First-principles data

Task: estimate the optB86b-vdW result for purple plague (gold dialuminide) in Fm3̄m.
Answer: mean atomic volume 18.3 Å³ per atom
Measurements on it find a volume of 18.00 Å³/atom (diffraction).

Q: What does r²SCAN give for WRh₄ in I4/m?
A: The mean atomic volume is 14.1 Å³ per atom.

Task: estimate the rev-vdW-DF2 result for Mg₂Cd₃S₅ in R3m.
Answer: mean atomic volume 24.4 Å³ per atom

Q: What does DFT-LDA give for CsCrO₂ in Fd3̄m?
A: The mean atomic volume is 18.4 Å³ per atom.

Q: What does r²SCAN give for BaAlGeF in P4/nmm?
A: The mean atomic volume is 22.1 Å³ per atom.

Q: What does r²SCAN give for Mg₂Zn₃CdS₂Se₄ in P1 ((100) in-plane biaxial strain of -3%)?
A: The mean atomic volume is 22.8 Å³ per atom.

Q: What does EAM (force field) give for Cu3Au-type TiPt₃ (+2% [111] uniaxial strain)?
A: The mean atomic volume is 15.6 Å³ per atom.
In the lab, unstrained TiPt3 (Pm-3m) shows a volume of 14.80 Å³/atom (diffraction).

Task: estimate the r2SCAN+U result for Ba₇Fe₇F₃₄ in C2/m.
Answer: mean atomic volume 15.2 Å³ per atom

Q: What does r²SCAN give for silver(I) permanganate (AgMnO₄) in P2₁/c?
A: The mean atomic volume is 13.5 Å³ per atom.
Measurements on AgMnO4 (P21/c) find a volume of 13.95 Å³/atom (diffraction).

Q: What does HSE12 give for CdSe in Fm-3m (+2% biaxial strain in the (001) plane)?
A: The mean atomic volume is 23.5 Å³ per atom.
Measurements on unstrained CdSe (P63mc) find a volume of 28.05 Å³/atom (diffraction).

Task: estimate the PET-OMat-S (machine-learned potential) result for SrCa₂In₂As₄ in C2/m.
Answer: mean atomic volume 29.8 Å³ per atom

Task: estimate the r2SCAN+rVV10 result for Sn₂TeSe in R3m.
Answer: mean atomic volume 31.2 Å³ per atom

Task: estimate the r²SCAN result for Mn2Rh3O8H in R-3m.
Answer: mean atomic volume 10.0 Å³ per atom

Task: estimate the r²SCAN result for Ta₇Cr₆ in R3̄m.
Answer: mean atomic volume 15.2 Å³ per atom

Q: What does r²SCAN give for SrPd₃Hf₄O₁₂ in Im3̄?
A: The mean atomic volume is 12.1 Å³ per atom.

Task: estimate the GGA-PBEsol result for Pd₃NiZn₂ in Cmmm.
Answer: mean atomic volume 13.3 Å³ per atom

Q: What does r²SCAN give for Y2Zr3Ir2 in C2/m?
A: The mean atomic volume is 23.1 Å³ per atom.

Task: estimate the HSE result for LuMg(NO₃)₅ in P1.
Answer: mean atomic volume 15.9 Å³ per atom

Task: estimate the r²SCAN result for Zr7TaN8 in P63/mmc.
Answer: mean atomic volume 11.9 Å³ per atom

Q: What does r²SCAN give for Ti2WSi6 in C222?
A: The mean atomic volume is 13.7 Å³ per atom.

Task: estimate the r²SCAN result for Y2Fe2RhIr2B4 in Fmmm.
Answer: mean atomic volume 13.4 Å³ per atom

Task: estimate the SevenNet-0+D3(BJ) (machine-learned potential) result for Bi₃S₃O₂ in I4/mmm.
Answer: mean atomic volume 20.5 Å³ per atom
Measurements on Bi3S3O2 (I4/mmm) find a volume of 20.31 Å³/atom (diffraction).

Q: What does vdW-DF-C09 give for Cd₃STe₂ in Cmc2₁?
A: The mean atomic volume is 31.0 Å³ per atom.

Q: What does EAM (force field) give for D022 tantalum trialuminide?
A: The mean atomic volume is 16.8 Å³ per atom.
Measurements on it find a volume of 15.75 Å³/atom (293 K, diffraction).

Q: What does r2SCAN+rVV10 give for RbCdAs in P6₃/mmc?
A: The mean atomic volume is 31.4 Å³ per atom.

Task: estimate the HSE result for KCaVO₄ in Pna2₁.
Answer: mean atomic volume 19.3 Å³ per atom

Task: estimate the r2SCAN+rVV10 result for AgBi₂GaO₅ in P1̄.
Answer: mean atomic volume 14.9 Å³ per atom

Q: What does MACE-MPA-0 (machine-learned potential) give for NbPt3 in I4/mmm?
A: The mean atomic volume is 16.0 Å³ per atom.
Experiment gives NbPt3 (P21/m) a volume of 15.35 Å³/atom (diffraction).

Task: estimate the r²SCAN result for Tl3TaO4 in P63.
Answer: mean atomic volume 24.7 Å³ per atom

Q: What does r2SCAN+U give for RbTlVO3 in P21/m?
A: The mean atomic volume is 20.2 Å³ per atom.

Task: estimate the r2SCAN+rVV10 result for Sc₆SeS₅ in C2/m.
Answer: mean atomic volume 18.0 Å³ per atom

Q: What does r2SCAN+rVV10 give for Cs₂OsO₄ in Cmcm?
A: The mean atomic volume is 23.9 Å³ per atom.